DFT results

We ran r²SCAN on La₂AuC₂ (lanthanum gold carbide) (C2/c, no. 15) and found that its volume per atom is 21.9 Å^3/atom.

When ordered Cd₀.₅Zn₀.₅Te (Pmc2₁, no. 26) is calculated with HSE, the volume per atom is 32.1 Å^3/atom.

When CsCl-type ScCu is calculated with vdW-DF-cx, the volume per atom is 16.6 Å^3/atom. Experiment gives it a volume of 17.26 Å³/atom (diffraction).

We ran r²SCAN+rVV10 on C₃₀H₂₆I₂N₆Pd (P1̄, no. 2) and found that its volume per atom is 10.6 Å^3/atom.

We ran r²SCAN on SrNi2P3 (P21/c) and found that its volume per atom is 18.8 Å^3/atom.

When Li₃AcSb₂ (lithium actinium antimonide) (P3̄m1, no. 164) is calculated with r²SCAN, the volume per atom is 24.6 Å^3/atom.

When K2NbBrCl6 (P1) is calculated with r²SCAN+rVV10, the volume per atom is 33.5 Å^3/atom.

We ran LDA on Pb4Ge3Sn (P3m1) and found that its volume per atom is 31.7 Å^3/atom.

When strontium tellurite (SrTeO₃) (P2₁/c, no. 14) is calculated with r²SCAN, the volume per atom is 17.2 Å^3/atom. When SrTeO3 (C2) is measured, the volume is 17.89 Å³/atom (295 K, diffraction).

We ran r²SCAN on the La-Mg compound LaMg₈ (I4/mmm, no. 139) and found that its volume per atom is 24.9 Å^3/atom.

We ran r²SCAN+U+rVV10 on Rb₂VCl₃F (Immm, no. 71) and found that its volume per atom is 24.7 Å^3/atom.

We ran r²SCAN on NaBiCr2O8 (I-4m2) and found that its volume per atom is 13.8 Å^3/atom.